First-principles data

| Crystal | Symmetry | Case | measured | Method | Remark | Result |
|---|---|---|---|---|---|---|
| Ba$_{2}$NdSbO$_{6}$ | R$\bar{3}$, no. 148 | substitutional K impurity at the Ba site (KBa) | - | r²SCAN with HSE06 band edges | - | unpaired-electron count n$_{unp}$ at a net charge of +1 0.00; unpaired-electron count n$_{unp}$ at a net charge of 0 1; unpaired-electron count n$_{unp}$ at a net charge of -1 0.00 |
| V$_{6}$NiGa intermetallic | Pm$\bar{3}$, no. 200 | - | - | r2SCAN | - | interband ε$_{2}$ at 3 eV 18; interband ε$_{2}$ at 5 eV 9.5 |
| YCrMoO6 | P-31c | - | - | r²SCAN+U shifted to the HSE06 gap | - | absorption threshold for vertical transitions at α = 1 μm⁻¹ 2.98 eV; calculated absorption onset relative to the band gap 0.27 eV; absorption threshold for vertical transitions at α = 10 μm⁻¹ 3.06 eV; α$_{dir}$(589 nm) 0.00 per μm; theoretical maximum power conversion efficiency of a 0.5 μm thick solar cell from direct absorption 4.4 % |
| trigonal BaSi$_{2}$ | - | substitutional Na impurity at the Ba site (NaBa), 16.7% Na | - | PBEsol | - | mean density of states in a window of roughly ±0.4 eV centred on E$_{F}$ 0.317 states/eV per atom |
| Hg3Te2Br2 | I213 | (100) surface, ending in half a plane of Br over half a plane of Hg, half a plane of Br and Hg, from the bulk band edges | - | HSE06 | - | surface electron affinity χ 4.4 eV |
| Hf$_{2}$Cr$_{3}$Mn intermetallic | R$\bar{3}$m, no. 166 | +3.6% uniaxial strain along [11-20] | - | PET-OMat-S (machine-learned potential) | - | lowest zone-center optical phonon frequency (negative if imaginary) 151.0 cm⁻¹ |
| lanthanum nickel phosphide (LaNi$_{4}$P$_{3}$) | P4/mmm, no. 123 | - | - | r2SCAN | - | (ρλ)_max (worst transport axis) 16.1 ×10⁻¹⁶ Ω m² |
| lanthanum aluminum oxide (La$_{3}$AlO$_{6}$) | Cmc2$_{1}$, no. 36 | (221) surface | - | r2SCAN | may be polar | γ$_{surf}$ 1.0 J m-2 |
| Nb$_{2}$GaC MAX phase | - | - | - | r2SCAN | - | electron-phonon resistivity at 300 K 24 micro-ohm cm |
| NbVNiIr | Pmmm | - | - | r2SCAN | - | electronic density of states N(E$_{F}$) with SO coupling 0.68 per eV per atom; spin-orbit-corrected cohesive energy E$_{coh}$ 5.88 eV atom⁻¹ |
| niobium sulfide (Nb$_{21}$S$_{8}$) | I4/m, no. 87 | (110) surface, a half-occupied layer of Nb termination above Nb and S | - | r2SCAN | - | outward relaxation of surface Nb atoms relative to the slab center -0.13 Å |
| LaIrIn3 | I4mm | - | - | SevenNet-0 (machine-learned potential) | - | lowest zone-center optical phonon frequency (negative if imaginary) -27.68 cm⁻¹ |
| ZnGe(PO$_{4}$)$_{2}$ | C2/m, no. 12 | mobile holes (h⁺) | - | r²SCAN + SOC | - | Seebeck coefficient at 900 K and a carrier concentration of 1e+18 cm⁻³ 720 μV K⁻¹; Seebeck coefficient at 900 K and a carrier concentration of 1e+19 cm⁻³ 522 μV K⁻¹; Seebeck coefficient at 900 K and a carrier concentration of 1e+20 cm⁻³ 326 μV K⁻¹; Seebeck coefficient at 900 K and a carrier concentration of 1e+21 cm⁻³ 147 μV K⁻¹ |
| barium strontium lead sulfide (Ba$_{2}$SrPbS$_{4}$) | Imma, no. 74 | - | - | r²SCAN+rVV10 | - | DOS-weighted average of E − E$_{VBM}$ over occupied S 3p states -1.36 eV |
| barium strontium copper arsenide (Ba$_{2}$SrCu$_{3}$As$_{3}$) | R32, no. 155 | R32 order with 67% unlike pairs | - | PET-OMat-S (machine-learned potential) | - | atomic volume 25 Å³ per atom |
| Ga$_{4}$B$_{2}$As$_{3}$Sb$_{3}$ | P3m1, no. 156 | +1.5% biaxial strain in the (0001) plane | - | B1WC | - | E$_{strain}$ 4.267 meV atom⁻¹; average in-plane stress (tensile positive) 2.111 GPa |
| trigonal AgScSe$_{2}$ (10$\bar{1}$2)/rhombohedral Ba$_{2}$PCl (0001) heterointerface | - | - | - | r²SCAN+rVV10 with HSE06 band edges | - | valence band discontinuity ΔE$_{v}$ (positive if higher in AgScSe$_{2}$) -0.78 eV; conduction band discontinuity ΔE$_{c}$ (positive if higher in AgScSe$_{2}$) -1.25 eV |
| Ti$_{6}$IrZn intermetallic | Pm$\bar{3}$, no. 200 | - | - | r2SCAN | - | Ti 3d partial density of states at the Fermi level per eV per Ti atom 0.83; Ir 5d partial density of states at the Fermi level per eV per Ir atom 0.24; Zn 3d partial density of states at the Fermi level per eV per Zn atom 0.030 |
| Ga$_{3}$AlNP$_{3}$ | P3m1, no. 156 | - | - | r2SCAN | - | a-axis length 3.700 Å; c-axis lattice parameter 12.17 Å |
| ZrTi$_{2}$Ir$_{3}$ intermetallic | P4/mmm, no. 123 | - | - | r2SCAN | - | electronic density of states N(E$_{F}$) with SO coupling 0.57 per eV per atom; spin-orbit-corrected cohesive energy E$_{coh}$ 6.62 eV atom⁻¹ |
| C9H7FO2S | P-1 | - | - | r²SCAN+rVV10 | - | C11 21.6 GPa; C12 9.9 GPa; C13 11.2 GPa; C22 18.5 GPa; C23 11.2 GPa; C33 25.2 GPa |
| HoPd2Sn | #225 | (110) surface, top layer HoPd2Sn, then HoPd2Sn | - | r2SCAN | - | E$_{vac}$ − E$_{F}$ 3.6 eV |
| CsCl-type AgSc | - | -0.5% biaxial strain in the (001) plane | unstrained AgSc (Pm-3m): volume 19.86 Å³/atom (diffraction) | PET-OMat-S (machine-learned potential) | - | atomic volume 20 Å³ per atom |
| tantalum niobium tungsten carbide (TaNb$_{2}$WC$_{4}$) | R3m, no. 160 | - | - | PET-OMat-S (machine-learned potential) | without LO-TO splitting | highest optical phonon frequency at Γ 662 cm⁻¹ |